Calculated properties

LiMn3Se2S4 in P-3m1 by r²SCAN+rVV10 → unscreened plasma frequency 2.31 eV, √⟨v_F²⟩ 3.32 ×10⁵ m/s, product of electrical resistivity ρ and carrier mean free path λ 33.0 ×10⁻¹⁶ Ω m², lowest free-carrier plasma energy 1.71 eV, max. plasma freq. 2.56 eV, ρλ along the most favorable axis 27.3 ×10⁻¹⁶ Ω m²
Ba2CaPd3O6 in Fmmm, missing palladium atom (V_Pd), Wyckoff position 16n (0.16, 0, 0.15) by r²SCAN with HSE06 band edges (remark: further charges may be stable) → zero-phonon line for electron capture in charge state -1 2.32 eV, Franck–Condon relaxation energy on electron trapping by the -1 charge state 0.57 eV, average phonon energy for electron capture in charge state -1 56 meV, Huang–Rhys factor (lower bound) for electron capture in the -1 charge state 10.1, classical activation energy for non-radiative electron capture by a centre of charge -1 1.34 eV, vertical emission energy for radiative electron capture by the -1 state 1.75 eV
Sc4N2S3 in C2/m by r²SCAN → vibrational free energy at 50 K 56 meV atom⁻¹, vibrational free energy at 100 K 55 meV atom⁻¹, vibrational free energy at 200 K 45 meV atom⁻¹, vibrational free energy at 298 K 27 meV atom⁻¹, vibrational free energy at 600 K -66 meV atom⁻¹, vibrational free energy at 1000 K -247 meV atom⁻¹
BeMg3Te4 in Cm by r²SCAN+D4+SOC → calculated band-gap energy 2.62 eV
Ca3Ru4Ga4 in I-43m by r²SCAN → real relative permittivity (n² − k²) at 633 nm -7.2, imaginary part of the dielectric function at 633 nm 13
amorphous O0.6667Hf0.1667Si0.1667, interstitial aluminum (Al_i), site-averaged by r²SCAN (remark: the same calculation in HSE06 failed its lab check; a learned potential made the glass) → (3+/2+) thermodynamic transition level above the valence band edge 3.06 eV, (2+/+) thermodynamic transition level above the valence band edge 2.77 eV, (3+/+) thermodynamic transition level above the valence band edge 2.92 eV
V3Ga4 in P4/nmm by r²SCAN → elastic stiffness constant C11 215 GPa, elastic stiffness constant C12 97.7 GPa, elastic stiffness constant C13 53.2 GPa, elastic stiffness constant C33 202 GPa, elastic stiffness constant C44 85.9 GPa, elastic stiffness constant C66 126 GPa
Sr2Pt4Ga3Sb in P-4m2 by r²SCAN → bulk modulus 105 GPa
HfZrRhZn in P4mm by r²SCAN → elastic stiffness constant C11 195 GPa, elastic stiffness constant C12 138 GPa, elastic stiffness constant C13 115 GPa, elastic stiffness constant C33 176 GPa, elastic stiffness constant C44 42.1 GPa, elastic stiffness constant C66 59.6 GPa
Ca2Pd2Ge(100) in C2/c, 9.4 Å slab by r²SCAN → surface energy per unit area 0.93 J m-2
NiMn2Fe3(PO4)6 in P1 by r²SCAN+U → shortest P–O bond length 1.50 Å, shortest Fe–O bond length 1.88 Å, shortest Ni–O bond length 1.88 Å, shortest Mn–O bond length 1.97 Å
VPb2I6 in C2/m, in the unit cell of VSn2I6 by r²SCAN+rVV10 → lowest optical phonon frequency at Γ (imaginary shown as negative) 15.01 cm⁻¹
Y3CrC3 in Cmcm by r²SCAN → Fermi-level density of states 0.32 per eV per atom
Ca2PtAg in P21/m by r²SCAN → E_f -0.68 eV atom⁻¹
CaY2O4 in Pnma by r²SCAN → u_rms(Ca) along a at 298 K 0.091 Å, b-axis RMS displacement of Ca at 298 K 0.098 Å, r.m.s. amplitude of thermal vibration of Ca along the c-axis at T = 298 K 0.089 Å, u_rms(Y) along a at 298 K 0.071 Å, b-axis RMS displacement of Y at 298 K 0.059 Å, r.m.s. amplitude of thermal vibration of Y along the c-axis at T = 298 K 0.068 Å
hafnium(IV) oxide in P42/nmc by PET-OMAD-S (machine-learned potential) → mean atomic volume 10.9 Å3/atom [measured: HfO2 (P21/c): volume = 11.53 Å³/atom (diffraction)]
AlScN2 in C2/m, -1.5% biaxial strain in the (100) plane by r²SCAN → lowest optical phonon frequency at Γ (imaginary shown as negative) 200.2 cm⁻¹, direction-averaged optical dielectric constant 7.165, direction-averaged n(0) 2.677
BaSnSe2F in P4/nmm by r²SCAN+rVV10 → electric field gradient (EFG) V_zz at barium nuclei 1.73 ×10²¹ V/m², EFG asymmetry (Ba) 0.00, magnitude of C_Q(Ba) 9.88 MHz, highest-frequency Ba NQR line 4.94 MHz, electric field gradient (EFG) V_zz at tin nuclei -19.4 ×10²¹ V/m², EFG asymmetry (Sn) 0.00
Ca8Pd2Ga in Cm by r²SCAN → E_f -0.34 eV atom⁻¹
2H-YCuO2 by PBE0 → calculated band-gap energy 4.74 eV [measured: YCuO2 (phase not stated): optical gap = 3.5 eV]
beta-sodium disulphide by PBEsol → E_f -0.84 eV atom⁻¹ [measured: formation enthalpy = -398 kJ/mol (powder, 298.15 K, experimental value quoted from the National Bureau of Standards tables)]
BeCu2GeS4 in Fmm2 by r²SCAN+D3(BJ) (remark: doubtful: it includes the strain energy of another functional's geometry) → E − E(I-4 ordering) 28.36 meV atom⁻¹
beta-LiAsSe2 by r²SCAN → averaged LO-phonon energy E_LO 30 meV
C11H10O3 in P21, fluorine on the oxygen site (F_O), 2a (0.13, 0.5, 0.02) by r²SCAN+rVV10 with HSE06 band edges → (+/0) thermodynamic transition level above the valence band edge 0.50 eV, (+/0) thermodynamic transition level below the conduction band edge 2.15 eV